cubic LuNi2Sn in Fm-3m, using the LiNi2Sn cell parameters
functional: WC
calculated band gap: 0.00 eV

monoclinic In6P5As in Pm, +3% isotropic strain within the (001) plane
functional: HSE06
remark: doubtful: the step to a band edge, which was taken from another method's bands, may not hold here
calculated band gap: 0.79 eV

fluorite-type AuIn2, at a pressure of 8 GPa
functional: WC+SOC
calculated band gap: 0.00 eV
lab value: AuIn2 (Fm-3m) at ambient pressure: band gap = 0 eV (a metal, no gap)

zinc blende ZnTe
functional: PBE
calculated band gap: 1.02 eV
lab value: band gap = 2.26 eV (cubic, 300 K)

L12 ScAl3, (111) surface plane, thickness t = 9.4 Å
functional: WC
calculated band gap: 0.00 eV

rhombohedral K2Sr(CO3)2 in R-3m
functional: r2SCAN
calculated band gap: 4.51 eV

Pt in Fm-3m, at 5 GPa
functional: r2SCAN
calculated band gap: 0.00 eV
lab value: Pt (Fm-3m) at ambient pressure: band gap = 0 eV (a metal, no gap)

tetragonal BaMn2Si2 in I4/mmm
functional: r2SCAN+rVV10
calculated band gap: 0.00 eV

PbCu2SiS4 in I-42m
functional: HSE06
calculated band gap: 1.76 eV
lab value: PbCu2SiS4 (α, trigonal): band gap = 1.69 eV

NaPbSb in P63mc
functional: HSE06
calculated band gap: 0.14 eV

Cs2MnSnTe4 in I-42m
functional: PBE
calculated band gap: 0.74 eV

GaAlBP3 in C2221
functional: revTPSS
calculated band gap: 1.19 eV

orthorhombic BaAl2S4 in Cccm
functional: r2SCAN
calculated band gap: 4.16 eV
lab value: BaAl2S4 (cubic, Pa-3): band gap = 4.1 eV

CsRbF2 in P4/mmm
functional: LDA
calculated band gap: 5.18 eV

orthorhombic CoNiCu in Imm2, (010) surface plane, thickness t = 8.8 Å
functional: PBE
calculated band gap: 0.00 eV

tetragonal BaDy2PdO5 in P4/mbm
functional: HSE06
remark: 4f levels left out
calculated band gap: 4.01 eV